DFT results

Calculations on TlH3Br4 (R-3c) with the RPA on the volume (on r2SCAN's orbitals) yield a V0 (RPA) of 25.31 Å^3/atom. Calculations on Na2C2O4 (P21/c) with the RPA on the volume (on PBEsol's orbitals) yield a V0 (RPA) of 11.72 Å^3/atom. Measurements on Na2C2O4 (P21/c) find a volume of 11.92 Å³/atom (295 K, diffraction).